Computed values

Ho10Tl3Bi3 (P-62m); r2SCAN+rVV10; ratio of the second-greatest to the greatest of the three principal plasma energies: 1; share of sunlight that a flat surface absorbs: 51 %; transmittance of daylight through a film 200 nm thick: 0.00 %; plasmonic quality −ε1/ε2 at 555 nm: 0.00; reflectance at 555 nm: 48 %; contrast of the reflectance between polarisations at 555 nm: 0 points
Er2Au2In (P4/mbm); r2SCAN; mean Bader basin volume (Er): 15.8 Å³; mean Bader basin volume (Au): 27.2 Å³; mean Bader basin volume (In): 27.1 Å³
YAuS2 (R-3m), Y on Au's site, in the growth that favours it most; r2SCAN+rVV10 with HSE06 band edges (remark: further charges may be stable); formation energy with Fermi level in mid gap: 2.67 eV
Na5ErMo4O16 (I41/a); r2SCAN (remark: 4f levels left out); energy above hull: 0.0 meV/atom; density: 4.22 g/cm³
Bi4Si3O12 (bismuth orthosilicate) (I-43d); HSE06; electronic permittivity: 3.76; refractive index: 1.94; birefringence: 0.000; reflectance below the gap: 0.102; electronic polarisability: 31.4 Å³ per formula unit [measured: refractive index = 2.05 (eulytine, at 589 nm)]
Ti6C4P (Cmcm); r2SCAN; reflectance (450 nm): 47 %; reflectance (550 nm): 47 %; reflectance (633 nm): 48 %; reflectance (650 nm): 48 %
La3PtN (Pnma); r2SCAN; permittivity at 633 nm (ε1): -3.0; permittivity at 633 nm (ε2): 12
Cs4BaP6O18 (P31c); r2SCAN; hole mass (in the ab plane): 33 m_e; hole mass (along c): 26 m_e
SrCa2Zn (P4mm); r2SCAN; elastic constant (C11): 42.6 GPa; elastic constant (C12): 7.9 GPa; elastic constant (C13): 13.9 GPa; elastic constant (C33): 33.5 GPa; elastic constant (C44): 14.8 GPa; elastic constant (C66): 12.9 GPa
TiS (titanium monosulfide) (P-62m); SevenNet-0 (machine-learned potential); volume: 16.9 Å³ per atom [measured: TiS (R-3m): volume = 14.86 Å³/atom (diffraction)]
Ag2CdGeTe3Se (Cm); r2SCAN+rVV10; quadrupole coupling size (Ge): 3.38 MHz; highest NQR line (Ge): 0.558 MHz; field gradient Vzz (Se): 28.4 ×10²¹ V/m²; field gradient's asymmetry (Se): 0.31
Mg2GeBr6 (P-31m); r2SCAN+rVV10; hole mass (in the ab plane): 2.1 m_e; hole mass (along c): 1.1 m_e
In2SiS3 (P-1); r2SCAN + SOC (remark: The undoped crystal's own electrons and holes change the coefficient by 10 μV/K or more up to 10¹⁸ per cm³ at 900 K, and the second set's often at heavier doping and lower temperature too. Those values hang on the gap, and on giving electrons and holes the same relaxation time. r2SCAN usually makes a gap too narrow. HSE06 gives these bands a gap of 1.02 eV); undoped conductivity over relaxation time (600 K): 0.0031 ×10¹⁸ per Ω m s; undoped conductivity over relaxation time (900 K): 0.071 ×10¹⁸ per Ω m s
La4RuSe2S (P2/m); r2SCAN+rVV10; plasma frequency: 2.61 eV; rms Fermi velocity: 3.15 ×10⁵ m/s; resistivity times mean free path: 24.5 ×10⁻¹⁶ Ω m²; lowest plasma frequency: 2.04 eV; highest plasma frequency: 3.09 eV; resistivity times mean free path along best axis: 18.1 ×10⁻¹⁶ Ω m²
Ag2Ga2GeO6 (C2/m); HSE06; calculated least direct gap: 2.51 eV; calculated band gap with spin-orbit coupling: 2.43 eV
non-crystalline hafnium zirconium scandium oxynitride (Hf0.85Zr0.09Sc0.06O0.788N0.788); r2SCAN+rVV10 (remark: a learned potential made the glass; this method failed its lab check; its conductivities tend to be low); Allen-Feldman thermal conductivity (100 K): 0.410 W/(m K); Allen-Feldman thermal conductivity (150 K): 0.558 W/(m K); Allen-Feldman thermal conductivity (200 K): 0.674 W/(m K); Allen-Feldman thermal conductivity (250 K): 0.760 W/(m K); Allen-Feldman thermal conductivity (400 K): 0.901 W/(m K); Allen-Feldman thermal conductivity (500 K): 0.945 W/(m K)
Ca2MgO3 (Immm), electrons as charge carriers; r2SCAN + SOC; Seebeck coefficient at 900 K (doping 1e+18 per cm³): -667 μV/K; Seebeck coefficient at 900 K (doping 1e+19 per cm³): -470 μV/K; Seebeck coefficient at 900 K (doping 1e+20 per cm³): -281 μV/K; Seebeck coefficient at 900 K (doping 1e+21 per cm³): -124 μV/K
Zr2FeRh (P4/mmm); r2SCAN; lowest optical phonon at the zone centre (negative if imaginary): 101.3 cm⁻¹
Li3MgScZrN4 (Cm), neutral vacant N site; r2SCAN; change of the net moment by a vacancy: 0.00 μB
YCu3Al2 (P6/mmm); r2SCAN+SOC; volume: 15.7 Å³ per atom
NaTl2MnCl6 (I4/m); r2SCAN+U+rVV10; Curie temperature: 18 K; mean field temperature: 23 K; Curie Weiss temperature: 23 K; magnon bandwidth: 4.5 meV; spin wave stiffness: 25 meV Å²; exchange stiffness: 0.16 pJ/m
SrNi3Ga2 (P6/mmm); r2SCAN; electrons per atom (filled shells, Ni 3d): 8.9; band centre from the Fermi level (filled shells, Ni 3d): -1.84 eV; electrons per atom (filled shells, Ga 4s): 1.3; band centre from the Fermi level (filled shells, Ga 4s): -6.91 eV; electrons per atom (filled shells, Ga 4p): 2.5; band centre from the Fermi level (filled shells, Ga 4p): -3.24 eV
BaBiO3 (barium bismuthate) (C2/m); r2SCAN; states at the Fermi level: 0.14 per eV per atom
RbPaNb2O8 (P-3m1); r2SCAN; hole mass (in the ab plane): 6.0 m_e; hole mass (along c): 2.2 m_e